Computed values

Crystal	Symmetry	Case	Method	Remark	Result	measured
Ge (germanium)	-	interstitial Fe atom, in the growth environment that most promotes this defect	r2SCAN with HSE06 band edges	further charges may be stable	formation energy with Fermi level in mid gap 2.65 eV	-
HfTaC	P3m1	-	r2SCAN	-	net spin moment (with spin-orbit coupling) 0.33 μB per formula unit	-
TeO2 (tellurium dioxide)	Ima2	-	r2SCAN	without LO-TO splitting	highest zone-center phonon frequency 796 cm⁻¹	TeO2 (P41212): highest zone-centre phonon 786 cm⁻¹ (at 85 K, by Raman scattering, on a single crystal)
Zr2Co2Ir2ZnAl	P-4m2	-	r2SCAN	-	net magnetic moment 0.0 μB per atom	-
Pu2HCl8	P-1	-	HSE06	-	calculated least direct gap 0.34 eV	-
Ba4ZrAs4	P42/nmc	-	r2SCAN+rVV10	-	band centre from the valence band top (filled shells, As 4p) -1.27 eV	-
Cs3SbI	C2/m	(110) surface, slab: large	the study of adsorption in HSE06 (starting from r2SCAN+rVV10's structures)	-	adsorption energy of CO by HSE06 -0.33 eV	-
Ag2Ga2Se3S	C2	(110) surface, ending in Se over Ga and Se, from the bulk band edges	HSE06	-	surface ionization energy 6.2 eV	-
Zn3Si2O7	C2221	(310) surface plane	r2SCAN	-	surface ionization energy 7.5 eV	-
Na3AuO2	Ibam	-	r2SCAN	-	formation energy -1.2 eV per atom	-
KLiPaSe3	Cmcm	-	r2SCAN+rVV10 shifted to the HSE06 gap	-	refractive index at 589 nm (along a) 2.40; refractive index at 589 nm (along b) 2.18; refractive index at 589 nm (along c) 2.33	-
RbNdTe2	R-3m	-	r2SCAN+rVV10	-	formation energy -1.7 eV per atom	-